## cubic GaLiPdTi (space group F-43m)
r²SCAN results
theoretical minimum direct band gap: 1.36 eV

## monoclinic DyErLi2S4 (space group P2/m)
HSE06 results
remark: 4f levels left out
theoretical minimum direct band gap: 2.89 eV

## monoclinic CsCuSe4TiZn (space group Pc)
HSEsol results
theoretical minimum direct band gap: 2.95 eV
theoretical density: 4.26 g/cm3

## triclinic CaN2OW (space group P1)
HSE06 results
theoretical minimum direct band gap: 1.76 eV
theoretical electronic band gap E_g with SOC included: 1.62 eV
theoretical min. direct gap (incl. SOC): 1.75 eV

## orthorhombic lanthanum sulfide (space group Pnma)
GW (G0W0 from r2SCAN) results
theoretical minimum direct band gap: 2.06 eV
renormalisation factor Z at the valence-band maximum: 0.77
quasiparticle residue at the bottom of the conduction band: 0.80
theoretical electronic band gap E_g with SOC included: 2.03 eV
theoretical min. direct gap (incl. SOC): 2.03 eV
measured: La2S3 (phase not stated): band gap 2.77 eV; La2S3 (γ, Th3P4-defect structure, I-43d): optical gap 2.9 eV

## monoclinic AgO8RbTc2 (space group C2/m)
HSE06 results
theoretical minimum direct band gap: 3.29 eV
theoretical electronic band gap E_g with SOC included: 3.22 eV

## hexagonal perovskite Ba5O15Ta4
HSE06 results
theoretical minimum direct band gap: 4.67 eV

## monoclinic samarium niobate
B3LYP results
remark: 4f levels left out
theoretical minimum direct band gap: 5.98 eV
measured: band gap 4.95 eV (monoclinic fergusonite, powder, UV-vis diffuse reflectance)

## Mn2(BO3)F (space group Pnma)
HSE06 results
theoretical minimum direct band gap: 4.02 eV

## orthorhombic ordered CsI0.8Cl0.2 (space group Immm)
HSE06 results
theoretical minimum direct band gap: 4.97 eV
theoretical electronic band gap E_g with SOC included: 4.65 eV
theoretical min. direct gap (incl. SOC): 4.65 eV

## orthorhombic SSb2Se2 (space group Pnma)
HSE06+D3 results
theoretical minimum direct band gap: 1.62 eV
theoretical electronic band gap E_g with SOC included: 1.40 eV
theoretical density: 5.75 g/cm3
decomposition energy ΔE_d (compound minus competing phases): 2 meV atom⁻¹
measured: SSb2Se2 (alloy, Pnma): band gap 1.25 eV (nanostructure, optical absorption)

## triclinic OSe3Te (space group P1)
HSE06 results
theoretical minimum direct band gap: 2.11 eV
theoretical electronic band gap E_g with SOC included: 1.71 eV
theoretical min. direct gap (incl. SOC): 1.99 eV

## Mg6CoO8 (space group Fm-3m)
HSE06 results
theoretical minimum direct band gap: 3.48 eV

## Rb2HfS3 (space group Pnma)
HSE06 results
theoretical minimum direct band gap: 2.98 eV
theoretical electronic band gap E_g with SOC included: 2.98 eV

## monoclinic CsO8P2Ta (space group C2/m)
HSE06 results
theoretical minimum direct band gap: 5.21 eV
theoretical electronic band gap E_g with SOC included: 5.04 eV
theoretical min. direct gap (incl. SOC): 5.13 eV

## tetragonal DyNaO2 (space group I4_1/amd)
r²SCAN results
remark: 4f levels left out
theoretical minimum direct band gap: 4.84 eV

## tetragonal BaCs2F8Np (space group I-4m2)
HSE06 results
theoretical minimum direct band gap: 4.15 eV

## monoclinic ordered Ge0.5Si0.5 (space group P2_1)
HSE06 results
theoretical minimum direct band gap: 1.11 eV

## monoclinic MoN3Na3 (space group Cc)
HSE06 results
theoretical minimum direct band gap: 2.54 eV

## KNa2VF6 (space group P21/c)
HSE06 results
theoretical minimum direct band gap: 3.71 eV

## Tl5SrTiVS8 (space group P21212)
HSE06 results
theoretical minimum direct band gap: 2.60 eV
theoretical electronic band gap E_g with SOC included: 2.46 eV

## orthorhombic BaH2I (space group Fmmm)
HSE06 results
theoretical minimum direct band gap: 3.99 eV
theoretical electronic band gap E_g with SOC included: 3.82 eV
theoretical min. direct gap (incl. SOC): 3.89 eV

## rhombohedral F6FeYb (space group R-3)
HSE06 results
theoretical minimum direct band gap: 5.90 eV

## (O2)Sb(Cl2)F6 (space group P-1)
HSE06 results
theoretical minimum direct band gap: 2.10 eV
theoretical electronic band gap E_g with SOC included: 2.09 eV